DFT results

According to r²SCAN, CaTaAs2 (space group R-3m) has a volume of 21.1 Å³ per atom. At the r²SCAN level, aluminum vanadate (space group Cmcm) shows a volume of 10.7 Å³ per atom. At the LDA level, L12 TiPt3 shows a volume of 14.6 Å³ per atom. In experiments on it, the volume is 14.80 Å³/atom (diffraction). At the rVV10 level, AgInP2Se5S (space group P1) shows a volume of 25.3 Å³ per atom. According to LAK, HfIrAl (space group F-43m) has a volume of 19.7 Å³ per atom. According to r²SCAN, Cu2GaAlS4 (space group I-42m) has a volume of 18.4 Å³ per atom. According to r²SCAN, Fe2Ni8In (space group C2/m) has a volume of 11.6 Å³ per atom. According to r²SCAN, fct CoPt (+1% [001] uniaxial strain) has a volume of 13.4 Å³ per atom. As measured, unstrained CoPt (P4/mmm) has a volume of 13.34 Å³/atom (diffraction). According to r²SCAN, NbFeSn2 (space group I4mm) has a volume of 19.8 Å³ per atom. At the r²SCAN+U level, Sr2FeRuO6 (space group P21/c) shows a volume of 12.1 Å³ per atom. At the HSE06 level, Cd5HgS3Te3 (space group Cm) (+0.8% (001) biaxial strain) shows a volume of 30.4 Å³ per atom. At the r²SCAN level, Cu4As6N12O (space group I-43m) (at 12 gigapascals) shows a volume of 11.9 Å³ per atom. At the r²SCAN level, hafnium tin carbide MAX phase shows a volume of 17.3 Å³ per atom. According to PBEsol, SrCaPb2TeSeS2 (space group Pm) has a volume of 28.1 Å³ per atom. At the r²SCAN+rVV10 level, Sn3I4Br2 (space group P-3m1) shows a volume of 38.5 Å³ per atom. According to r²SCAN, SnP3O9 (space group P-6c2) has a volume of 15.6 Å³ per atom. At the r²SCAN level, Cu3Au6Ga2 (space group P-1) shows a volume of 15.7 Å³ per atom. According to r²SCAN+U, manganese selenite (space group P21/c) has a volume of 14.5 Å³ per atom. When it is measured, the volume is 14.35 Å³/atom (293 K, diffraction). According to PET-OMat-S (machine-learned potential), Cd4Co (space group Ibam) has a volume of 20.9 Å³ per atom. At the HSE06 level, uranium trisilicide (space group Pm-3m) shows a volume of 15.9 Å³ per atom. In experiments on USi3 (Pm-3m), the volume is 16.44 Å³/atom (diffraction). According to r²SCAN, LaGeO3Cl (space group C2/m) has a volume of 16.2 Å³ per atom. According to PBEsol, CoCu3Al6 (space group P3m1) (-0.5% [1-100] uniaxial strain) has a volume of 14.1 Å³ per atom. At the PET-OMat-S (machine-learned potential) level, MgTaCo2 (space group Fm-3m) shows a volume of 13.7 Å³ per atom. According to r²SCAN+D4, CsGaSe2 (space group C2/c) has a volume of 34.0 Å³ per atom. At the r²SCAN+D3(BJ)-ATM level, TiSi3C4 (space group Pmm2) (+0.5% (001) biaxial strain) shows a volume of 11.0 Å³ per atom. At the Stillinger-Weber (force field) level, Cd4HgS4Se (space group R3m) shows a volume of 25.4 Å³ per atom. At the r²SCAN level, MgAu6In (space group Amm2) shows a volume of 17.8 Å³ per atom. At the PET-MAD-S 1.6 (machine-learned potential) level, FrAg3S2 (space group P-3m1) (remark: doubtful: it relaxed to a cell whose proportions differ from the given one's by over 8%) shows a volume of 32.1 Å³ per atom. At the N12 level, Al2NP (space group R3m) (-4.5% (0001) biaxial strain) shows a volume of 13.5 Å³ per atom. At the r²SCAN level, Sc12Co2IrInSi2 (space group Immm) shows a volume of 20.2 Å³ per atom. According to r²SCAN, Ca3Y3Ni4Al6O24 (space group R-3c) has a volume of 10.8 Å³ per atom. According to r²SCAN+SOC, ordered Ga0.5Al0.5As (space group Cm) has a volume of 22.8 Å³ per atom.